A neutral Mg vacancy (14-fold site) in tetragonal Mg8LaAg4 (I4/mmm, no. 139) (supercell of 52 atoms) was studied in DFT-r2SCAN, where its mean outward NN displacement Δr around the defect equals -0.005 Å and its maximum displacement of a host atom from its unrelaxed position equals 0.132 Å.

Within DFT-HSE06, the XPS Pt 4f7/2 signal of cubic Pt2Sc2O7 (Fd-3m, no. 227) is found to have a binding energy with respect to the top of the valence band of 71.56 eV.

Within DFT-r2SCAN, orthorhombic W3Rh3Pt2 (Pmmm, no. 47) is found to have a mean atomic volume of 14.7 Å3/atom.

monoclinic TlPuV2O8 (C2/m, no. 12) was studied in r2SCAN+U, where its number of 5f electrons per plutonium atom in filled states equals 4.6, its centroid of the occupied Pu 5f PDOS (E_VBM = 0) equals -1.92 eV, its number of 3d electrons per vanadium atom in filled states equals 2.9, its centroid of the occupied V 3d PDOS (E_VBM = 0) equals -3.10 eV, its number of 2p electrons per oxygen atom in filled states equals 4.7 and its centroid of the occupied O 2p PDOS (E_VBM = 0) equals -2.22 eV.

Within DFT-r2SCAN, triclinic Na8Mo2N4SO3 (P1, no. 1) (at p = 7.5 GPa) is found to have a mean atomic volume of 14.1 Å3/atom.

Within r2SCAN + spin-orbit coupling, hexagonal calcium dihydride is found to have an intrinsic Seebeck coefficient at 600 K of 296 uV/K and an intrinsic Seebeck coefficient at 900 K of 186 uV/K.

monoclinic Ag2Ga2SeS3 (C2, no. 5) was studied in DFT-r2SCAN, where its distance to the convex hull equals 3 meV per atom, its cohesive energy equals 3.46 eV/atom and its mass density equals 4.94 g/cm^3.

the (10-10) hexagonal Lu6RhBi2 surface (P-62m, no. 189) was studied in DFT-r2SCAN, where its surface energy γ equals 0.87 J m⁻².

orthorhombic Mn2Pd5Si (Pbam, no. 55) was studied in DFT-r2SCAN, where its electric field gradient V_zz at Mn equals 0.86 ×10²¹ V/m², its η_Q(Mn) equals 0.45, its Mn quadrupolar coupling magnitude equals 6.86 MHz, its highest NQR transition frequency for Mn equals 1.98 MHz, its electric field gradient V_zz at Si equals 2.34 ×10²¹ V/m² and its η_Q(Si) equals 0.19.

Within DFT-r2SCAN, tetragonal YAuP2 (P4/nmm, no. 129) is found to have a product of resistivity and electron mean free path along the least favourable axis of 238 ×10⁻¹⁶ Ω m².

PbZrO3 (Pba2) was studied in DFT-r2SCAN, where its number of 2p electrons per oxygen atom in filled states equals 4.9 and its centroid of the occupied O 2p PDOS (E_VBM = 0) equals -2.06 eV.

Within r2SCAN+rVV10, monoclinic C6H8O3 (P2_1/c, no. 14) is found to have a mean atomic volume of 8.1 Å3/atom. In the lab, C6H8O3 (P21/c) shows a volume of 8.67 Å³/atom (100 K, diffraction).

Within DFT-r2SCAN, monoclinic AuGeAs (C2, no. 5) is found to have a C46 of -11.8 GPa.

Ra3Co(CN)3 (P63/m) was studied in DFT-r2SCAN, where its ⟨q_Bader⟩(Ra) equals 1.48 e, its ⟨q_Bader⟩(Co) equals 0.05 e, its ⟨q_Bader⟩(C) equals 0.20 e and its ⟨q_Bader⟩(N) equals -1.70 e.

TaRh (P2/m) was studied in PBEsol+DMFT, where its largest long-lived d-shell local moment in the paramagnetic state equals 0.032 μB, its instantaneous d-shell moment (maximum over sites) equals 1.256 μB and its quasiparticle mass enhancement factor m*/m_b equals 1.035.

Within DFT-HSE06, the (001) tetragonal C4H6HgN8 surface (I4_1/a, no. 88) (half a plane of Hg termination above N, 2 N (out of N2H), CN, H (out of N2H), H, H, C, half a plane of Hg and N, from the bulk band edges) is found to have a surface IP of 8.17 eV.

Within DFT-r2SCAN, tetragonal Pt9AgZn2 (P4/mmm, no. 123) is found to have a product of resistivity and electron mean free path along the least favourable axis of 9.90 ×10⁻¹⁶ Ω m².

Within r2SCAN+rVV10, monoclinic Cu2CdGeTeSe3 (Cm, no. 8) is found to have a centroid of the occupied Se 4p PDOS (E_VBM = 0) of -3.78 eV.

Within DFT-r2SCAN, tetragonal Ti4ZnAl5 (P4/m, no. 83) is found to have a bulk modulus K of 118 GPa.

Within DFT-r2SCAN, orthorhombic Zr3SnO (Cmcm, no. 63) is found to have a CIELAB lightness L* of 77, a color coordinate a* of -1, a yellowness (b*) of 4 and a C*_ab of 4.

monoclinic GeV3O9 (Cc, no. 9) was studied in r2SCAN+U, where its mean atomic volume equals 14.6 Å3/atom.

Within DD-RSH-CAM, a Sb dopant on a Sn site in monoclinic Be2Sn2As3P (C2, no. 5) is found to have a (0/+) donor level above the valence band of 1.12 eV and a (0/+) donor level below the conduction band of 0.26 eV.

Within DFT-HSE06, trigonal KFeCr2O8 (P-3, no. 147) is found to have a maximum absolute site-projected moment within Fe spheres of 4.04 μB.

Within DFT-r2SCAN, orthorhombic CaCu3Ga2 (Cmcm, no. 63) is found to have an ε_2 at 0.5 eV excluding the intraband (Drude) term of 72, an ε_2 at 0.75 eV excluding the intraband (Drude) term of 41, an ε_2 at 1 eV excluding the intraband (Drude) term of 37, an ε_2 at 1.25 eV excluding the intraband (Drude) term of 32, an ε_2 at 1.5 eV excluding the intraband (Drude) term of 29 and an ε_2 at 2 eV excluding the intraband (Drude) term of 18.